DFT results

BaSrCa₂Cu in P4/mmm / DFT-PBEsol / elastic stiffness c33: 37.87 GPa / elastic stiffness c44: 9.72 GPa / Drude plasma energy ħω_p averaged over directions: 2.628 eV / in-plane Drude plasma frequency: 2.675 eV / ωp ∥ c: 2.532 eV / bulk resistivity × MFP, directional mean: 26.59 10⁻¹⁶ Ω m²
Nb3Te2 in I4/mmm / HSE06+D3(BJ) / elastic stiffness c33: 113.0 GPa / elastic stiffness c44: 30.39 GPa / ν (Hill average): 0.255
RaAgSF in P4/nmm / DFT-PBEsol / elastic stiffness c33: 75.28 GPa / elastic stiffness c44: 32.85 GPa / ν (Hill average): 0.308 / aggregate compressional wave velocity VP: 3.539 km/s / isotropic aggregate VS: 1.863 km/s / θD from the mean sound velocity: 223.4 K
NaSi3BO8 in P-1 / r2SCAN0 / elastic stiffness c33: 122 GPa / elastic stiffness c44: 62.6 GPa / elastic stiffness c66: 41.3 GPa
YZrCu₂Ge₂ in P6̄m2 / DFT-PBEsol / elastic stiffness c33: 132.6 GPa / elastic stiffness c44: 77.86 GPa / ν (Hill average): 0.248 / aggregate compressional wave velocity VP: 5.348 km/s / isotropic aggregate VS: 3.098 km/s / θD from the mean sound velocity: 396.7 K
gray tin (tin) / r2SCANh / elastic stiffness c33: 71.6 GPa / elastic stiffness c44: 35.1 GPa / elastic stiffness c66: 35.1 GPa [experimental value: C44 36 GPa (gray tin (α), single crystal)]
Nb₄W₂RhCu in R3̄m / DFT-r2SCAN / elastic stiffness c33: 342.9 GPa / elastic stiffness c44: 62.77 GPa / ν (Hill average): 0.352 / aggregate compressional wave velocity VP: 5.229 km/s / isotropic aggregate VS: 2.499 km/s / θD from the mean sound velocity: 330.1 K
orthorhombic zinc monoantimonide in Pbca / HSE06+D3 / elastic stiffness c33: 110 GPa / elastic stiffness c44: 22.1 GPa / elastic stiffness c66: 41.0 GPa
zirconium diselenide in R3̄m / r2SCAN+D3(BJ) / elastic stiffness c33: 34.70 GPa / elastic stiffness c44: 3.96 GPa / ν (Hill average): 0.282
MoVRuC in P3̄m1 / DFT-PBEsol / elastic stiffness c33: 511.2 GPa / elastic stiffness c44: 89.28 GPa / ν (Hill average): 0.315 / aggregate compressional wave velocity VP: 6.912 km/s / isotropic aggregate VS: 3.596 km/s / θD from the mean sound velocity: 525.2 K
KLiZnTe2 in I-4m2 / DFT-PBEsol / elastic stiffness c33: 39.43 GPa / elastic stiffness c44: 6.64 GPa / ν (Hill average): 0.295 / aggregate compressional wave velocity VP: 2.953 km/s / isotropic aggregate VS: 1.593 km/s / θD from the mean sound velocity: 175.1 K
alpha-MoSi2 in I4/mmm / BLYP / elastic stiffness c33: 410 GPa / elastic stiffness c44: 160 GPa / elastic stiffness c66: 152 GPa [experimental value: C33 514 GPa (C11b, single crystal, 0 K values), C44 204.2 GPa, C66 193.6 GPa]
wurtzite silver iodide / r2SCAN0 / elastic stiffness c33: 39.3 GPa / elastic stiffness c44: 4.4 GPa / elastic stiffness c66: 4.7 GPa [experimental value: C33 35.4 GPa (wurtzite, 298 K), C44 3.73 GPa (β, single crystal, 298 K, constant electric field), C66 3.99 GPa (wurtzite, 298 K)]
skutterudite CeFe₄P₁₂ / PBE+U / elastic stiffness c33: 339 GPa / elastic stiffness c44: 124 GPa / elastic stiffness c66: 124 GPa
wurtzite zinc oxide in P6₃mc / revTPSS / elastic stiffness c33: 194 GPa / elastic stiffness c44: 30.8 GPa / elastic stiffness c66: 33.0 GPa [experimental value: C33 210.9 GPa (single crystal), C44 44.1 GPa (zincite, single crystal, 298 K), C66 44.29 GPa (wurtzite)]
KMgBiI₆ in P312 / DFT-PBEsol / elastic stiffness c33: 9.60 GPa / elastic stiffness c44: 4.58 GPa / ν (Hill average): 0.323 / aggregate compressional wave velocity VP: 1.953 km/s / isotropic aggregate VS: 1.000 km/s / θD from the mean sound velocity: 95.20 K
Pt₂Pb₃ in P3̄m1 / AM05 / elastic stiffness c33: 94.10 GPa / elastic stiffness c44: 25.60 GPa / ν (Hill average): 0.399 / aggregate compressional wave velocity VP: 2.812 km/s / isotropic aggregate VS: 1.155 km/s / θD from the mean sound velocity: 135.3 K